DFT results

monoclinic ordered Hg$_{0.25}$Zn$_{0.5}$Cd$_{0.25}$S$_{0.25}$Se$_{0.75}$ in Cm, monoclinic by AM05 -> calculated VBM–CBM gap 0.4 eV
tetragonal FeLaSi$_3$(100) surface in I4mm, tetragonal, film thickness 4.1 Å by HSE06 -> calculated VBM–CBM gap 0.0 eV
triclinic ordered AuAl$_{0.25}$Ga$_{0.75}$Te$_2$ in P1, triclinic by HSE06 -> calculated VBM–CBM gap 1.4 eV
rhombohedral ordered K$_3$AuSe$_{0.5}$S$_{1.5}$ in R3, rhombohedral by HSE06 -> calculated VBM–CBM gap 3.4 eV
triclinic C$_{18}$H$_{16}$N$_4$O$_2$S in P1, triclinic by r²SCAN+rVV10 -> calculated VBM–CBM gap 3.0 eV
tetragonal Ga$_2$Rh$_2$Y(100) surface in P4/nmm, tetragonal, film thickness 6.3 Å by HISS -> calculated VBM–CBM gap 0.0 eV
BiInSe in Pnma by r²SCAN+rVV10 -> calculated VBM–CBM gap 0.8 eV
orthorhombic N$_4$Zr$_3$ in Pnma, orthorhombic by HSE06 -> calculated VBM–CBM gap 2.0 eV; vs expt.: band gap 1.8 eV (optical absorption)
hexagonal Si$_2$Zr in P6$_2$22, hexagonal by HSE06 -> calculated VBM–CBM gap 0.0 eV; vs expt.: Si2Zr (phase not stated): band gap 0 eV (metallic, no gap)
monoclinic HfO$_4$V in C2/m, monoclinic, (001)-plane biaxial strain: +2.4% by r2SCAN -> calculated VBM–CBM gap 1.0 eV
CuBaAsSe3 in P-3 by HSE06 -> calculated VBM–CBM gap 2.2 eV
ZrFeCo2 in R-3m by HSE06 -> calculated VBM–CBM gap 0.0 eV
LaRh3BP in Cmcm by r2SCAN -> calculated VBM–CBM gap 0.0 eV
MgTc2O8 in P-3m1 by r²SCAN+rVV10 -> calculated VBM–CBM gap 3.6 eV
SrGa12O19 in P63/mmc by r2SCAN -> calculated VBM–CBM gap 2.9 eV
orthorhombic Mo$_2$Si$_3$Ti in Amm2, orthorhombic, +0.75% [010] uniaxial strain by HSE06 -> calculated VBM–CBM gap 0.0 eV
monoclinic Bi$_4$In$_2$Ra$_3$ in C2/m, monoclinic by r²SCAN+rVV10 -> calculated VBM–CBM gap 0.0 eV
tetragonal MgNi$_4$Zn$_8$ in I4/mmm, tetragonal by r2SCAN -> calculated VBM–CBM gap 0.0 eV
monoclinic AgF$_{12}$Ga$_2$Mg$_2$NO in Cm, monoclinic by GW (G₀W₀@HSE06) -> calculated VBM–CBM gap 6.5 eV
Al$_4$CoGe$_2$Y$_2$, (001) surface slab, thickness t ≈ 10 Å (ordered-cell indices) by BEEF-vdW -> calculated VBM–CBM gap 0.0 eV
CsB3S5 in P1 by DD-r²SCANH -> calculated VBM–CBM gap 4.4 eV
orthorhombic Fe$_{14}$SiV in Cmmm, orthorhombic by r2SCAN -> calculated VBM–CBM gap 0.0 eV
rhombohedral ordered Ba$_{0.8}$Ca$_{0.2}$Te in R$\bar{3}$m, rhombohedral by HSE06 -> calculated VBM–CBM gap 2.2 eV
Fe2Mn0.25V0.75Al in Fm-3m, random alloy by HSE06 (remark: HSE06's gap comes out narrower than the semilocal one, so one of them is wrong) -> calculated VBM–CBM gap 0.1 eV